Calculated properties

crystal & symmetry & case & functional & result & experiment \\
\hline
PbGe3S4 & Pm & - & HSE & calculated E$_{g}$ (direct) 1.82 eV; calculated band gap with SOC 1.05 eV; calculated smallest direct gap including spin–orbit coupling (SOC) 1.75 eV & - \\
K3Sc2US6 & C2/m & - & HSE & calculated E$_{g}$ (direct) 1.03 eV & - \\
CsScBr$_{4}$ & P2$_{1}$/c, no. 14 & - & HSE & calculated E$_{g}$ (direct) 4.67 eV; calculated band gap with SOC 4.54 eV; D$_{calc}$ 3.48 g/cc; ΔE vs. competing phases 14 meV/atom & - \\
Ca2Bi2Se5 & P-3m1 & - & HSE & calculated E$_{g}$ (direct) 1.30 eV & - \\
BaBe2(BO3)2 & C2/c & - & HSE & calculated E$_{g}$ (direct) 7.58 eV; calculated band gap with SOC 7.44 eV & - \\
SrGaAtO$_{6}$ & P-31c, no. 163 & - & HSE & calculated E$_{g}$ (direct) 2.96 eV; calculated band gap with SOC 2.97 eV; calculated smallest direct gap including spin–orbit coupling (SOC) 3.01 eV & - \\
UP2O8Cl & C2/m & - & HSE & calculated E$_{g}$ (direct) 3.14 eV & - \\
RbBiO3 & R-3 & - & HSE & calculated E$_{g}$ (direct) 2.68 eV; calculated band gap with SOC 2.57 eV; calculated smallest direct gap including spin–orbit coupling (SOC) 2.69 eV & - \\
Ga$_{2}$RuO$_{6}$ & Pna2$_{1}$, no. 33 & - & HSE & calculated E$_{g}$ (direct) 2.03 eV; D$_{calc}$ 5.44 g/cc & - \\
LiHSO4 & P21/c & - & HSE & calculated E$_{g}$ (direct) 8.25 eV; calculated band gap with SOC 8.25 eV & - \\
Cs$_{3}$Mg$_{2}$F$_{7}$ & I4/mmm, no. 139 & - & HSE & calculated E$_{g}$ (direct) 8.72 eV & - \\
CaLaON & Pbcm & - & HSE & calculated E$_{g}$ (direct) 1.97 eV; calculated band gap with SOC 1.96 eV & - \\
Na2Zn(CO3)2 & R-3 & - & HSE & calculated E$_{g}$ (direct) 6.37 eV; calculated band gap with SOC 5.74 eV & - \\
Cs$_{2}$Y$_{2}$NpS$_{6}$ & C2/m, no. 12 & - & HSE & calculated E$_{g}$ (direct) 3.04 eV & - \\
SrCuF$_{4}$ & I4$_{1}$/a, no. 88 & - & HSE & calculated E$_{g}$ (direct) 5.36 eV & - \\
KAgBe$_{2}$F$_{6}$ & C2/c, no. 15 & - & HSE & calculated E$_{g}$ (direct) 5.31 eV; calculated band gap with SOC 5.05 eV & - \\
Ba$_{2}$GaSe$_{4}$ & P2$_{1}$/c, no. 14 & r2SCAN+rVV10 optimized structure & LC-ωPBE & calculated E$_{g}$ (direct) 6.71 eV & band gap 1.63 eV (UV/vis/NIR diffuse reflectance) \\
TlAgUTe$_{3}$ & Cmcm, no. 63 & - & HSE & calculated E$_{g}$ (direct) 1.64 eV & - \\
Mn2SnSiO6 & I-42d & - & r2SCAN+U+rVV10 & calculated E$_{g}$ (direct) 1.73 eV & - \\
InSn$_{3}$Cl$_{7}$ & C2/m, no. 12 & - & HSE & calculated E$_{g}$ (direct) 3.44 eV; calculated band gap with SOC 3.10 eV; calculated smallest direct gap including spin–orbit coupling (SOC) 3.41 eV & - \\
LiPdIrF$_{6}$ & P-31c, no. 163 & - & HSE & calculated E$_{g}$ (direct) 2.54 eV & - \\
CuOsF$_{6}$ & P-31c, no. 163 & - & r²SCAN & calculated E$_{g}$ (direct) 0.09 eV; calculated band gap with SOC 0.00 eV & - \\
K$_{2}$NaIn$_{3}$Cl$_{6}$ & C2/m, no. 12 & - & HSE & calculated E$_{g}$ (direct) 3.46 eV; calculated band gap with SOC 3.38 eV & - \\
Ga$_{4}$GeSb$_{2}$Se & I-42m, no. 121 & - & HSE & calculated E$_{g}$ (direct) 0.65 eV & - \\